Simulation summary

Crystal	Symmetry	System	Functional	Result	experiment
PdPt6Cu5	P2/m, #10	-	r2SCAN	permittivity at 633 nm (ε1) -15; permittivity at 633 nm (ε2) 18	-
rock-salt BaTe	Fm-3m	holes	HSE06 with spin–orbit coupling	Seebeck coefficient at 300 K (doping 1e+18 per cm³) 475 μV/K; Seebeck coefficient at 300 K (doping 1e+19 per cm³) 280 μV/K; Seebeck coefficient at 300 K (doping 1e+20 per cm³) 113 μV/K; Seebeck coefficient at 300 K (doping 1e+21 per cm³) 40 μV/K	-
perovskite NaUO3	-	-	r²SCAN+U	largest atomic moment 0.92 μB; magnetisation 0.00 T; lead of parallel spins over the best other order -11 meV per magnetic atom	ordered moment = 0.2 μB (for U, low-temperature neutron powder diffraction)
Cs5RuO4F2	Amm2	-	r²SCAN+rVV10	effective density of valence states at 300 K 6.3e+20 per cm³; distance to the next valence band of its spin 2.92 eV; distance to the valence top of the other spin 0.29 eV	-